compound & symmetry & case & theory & remark & result & lab value \\
\hline
cubic LiBaF3 & #221 & - & GGA-PBEsol & - & frequency of the lowest Γ-point optical mode (negative values denote imaginary frequencies) 128.7 cm-1; Tr(κ_L)/3 at 300 K 2.797 W/(m K); isotropic average of the lattice thermal conductivity tensor at 300 K in the absence of isotopic disorder 2.806 W/(m K) & - \\
NiAs-type SnCu & - & -4.5% [0001] uniaxial strain, lateral dimensions fixed & PET-OMat-S (machine-learned potential) & - & frequency of the lowest Γ-point optical mode (negative values denote imaginary frequencies) 113.5 cm-1 & - \\
α-GeTe & R3m & +2% biaxial strain in the (11-20) plane & CHGNet 0.3.0 (machine-learned potential) & doubtful & frequency of the lowest Γ-point optical mode (negative values denote imaginary frequencies) 49.77 cm-1 & - \\
cubic RuPtAgGa & #216 & - & r²SCAN & - & frequency of the lowest Γ-point optical mode (negative values denote imaginary frequencies) 128.6 cm-1; λ 0.432; electron mean free path (EMFP) at 300 K 4.928 nm & - \\
tetragonal Ge & #139 & - & SevenNet-0 (machine-learned potential) & - & frequency of the lowest Γ-point optical mode (negative values denote imaginary frequencies) 64.90 cm-1 & - \\
cubic NiWMoAl & #216 & - & r²SCAN & - & frequency of the lowest Γ-point optical mode (negative values denote imaginary frequencies) 181.3 cm-1 & - \\
cubic TiCuAl & #216 & - & DFT-LDA & - & frequency of the lowest Γ-point optical mode (negative values denote imaginary frequencies) 271.8 cm-1 & - \\
wurtzite CdSe & - & under 2 GPa & GGA-PBEsol & - & frequency of the lowest Γ-point optical mode (negative values denote imaginary frequencies) 24.72 cm-1; Tr(κ_L)/3 at 300 K 5.268 W/(m K); κ_lat ⊥ c at 300 K 4.944 W/(m K); lattice thermal conductivity κ_L along c at 300 K 5.916 W/(m K); isotropic average of the lattice thermal conductivity tensor at 300 K in the absence of isotopic disorder 5.390 W/(m K) & CdSe (P63mc) at ambient pressure: thermal conductivity = 9 W/(m K) (295 K); CdSe (hexagonal, point group 6mm, P63mc) at ambient pressure: thermal conductivity = 6.2 W/(m K) (single crystal, in the basal plane, 293 K), thermal conductivity = 6.9 W/(m K) (single crystal, along c, 293 K) \\
tetragonal Sr2TiSnO6 & #87 & under uniaxial strain of +1.6% in the [100] direction & MACE-MPA-0 (machine-learned potential) & - & frequency of the lowest Γ-point optical mode (negative values denote imaginary frequencies) -66.10 cm-1 & - \\
cubic NaIn & #227 & under biaxial strain of +2.4% in the (001) plane, other dimensions fixed & MACE-MPA-0 (machine-learned potential) & - & frequency of the lowest Γ-point optical mode (negative values denote imaginary frequencies) 82.38 cm-1 & - \\
cubic CoAu3 & #221 & - & GGA-PBEsol & not the ground state & frequency of the lowest Γ-point optical mode (negative values denote imaginary frequencies) 83.16 cm-1 & - \\
TaWC & P3m1 & - & PET-OMAD-S (machine-learned potential) & - & frequency of the lowest Γ-point optical mode (negative values denote imaginary frequencies) 114.7 cm-1 & - \\